cubic Rb$_{2}$GeF$_{6}$, lattice parameters set to Rb$_{2}$PdF$_{6}$ values | HSE | calculated band gap 8.69 eV
tetragonal Hf$_{3}$C$_{2}$N (I4/mmm, #139) | GGA-PBEsol | volume per atom 11.9 Å3/atom
CsAlTe2 (C2/c) | HSEsol | calculated E$_{g}$ (direct) 3.05 eV | calculated density 4.30 g/cc
CdZn3S3Se (R3m), +1% biaxial strain in the (0001) plane | GGA-PBEsol | static dielectric constant 9.9
rock-salt NaCl (Fm-3m), +1.5% biaxial strain in the (001) plane, other dimensions held | LDA (remark: without LO-TO splitting) | highest Γ-point phonon frequency 198 1/cm; vs observed: NaCl (Fm-3m): highest zone-centre phonon = 164 cm⁻¹ (film, far-infrared transmission)
tetragonal ordered Mg$_{0.5}$Hg$_{0.5}$S (P$\bar{4}$m2, #115) | PET-OMAD-S (machine-learned potential) | volume per atom 23.8 Å3/atom
hexagonal HfZr$_{2}$C (P6$_{3}$/mmc, #194) | r²SCAN | calculated band gap 0.00 eV
rhombohedral Bi$_{2}$TeSe$_{2}$ (R$\bar{3}$m, #166) | r²SCAN+D4 | volume per atom 31.3 Å3/atom
apatite-type Sr$_{5}$P$_{3}$O$_{12}$Cl | r²SCAN | high-frequency dielectric constant ε$_{∞}$ 2.85
triclinic Cu$_{2}$Li$_{5}$Na$_{2}$Cl$_{11}$ (P$\bar{1}$, #2) | r²SCAN | calculated density 2.37 g/cc | energy above the convex hull of competing phases 41 meV/atom | cohesion energy 3.24 eV atom⁻¹
hcp Re (P63/mmc), -2.4% biaxial strain in the (0001) plane | GGA-PBEsol | frequency of the lowest Γ-point optical mode (negative values denote imaginary frequencies) 112.9 1/cm | basal-plane ρ$_{e}$-ph at 300 K 11.28 uOhm cm | ρ$_{ph}$(300 K) along c 7.979 uOhm cm | total EPC strength λ 0.656 | mean free path l$_{e}$ of conduction electrons at 300 K 6.540 nm; vs observed: unstrained Re (P63/mmc): resistivity = 17.5 μΩ cm (single crystal, in the basal plane, 275 K), electron–phonon coupling constant = 0.46 (by McMillan's formula, McMillan formula from Tc and Debye temperature); unstrained Re (hcp, P63/mmc): resistivity = 17.63 μΩ cm (single crystal, along c, 300 K)
TiMn (Pm-3m) | r²SCAN (remark: the magnetic order is undecided) | maximum on-site magnetic moment 2.53 Bohr magnetons | volume magnetization μ$_{0M}$ 0.40 T | absolute value of the spin polarization at E$_{F}$ 76 % | E(lowest non-FM order) − E(FM) 0.4 meV per magnetic atom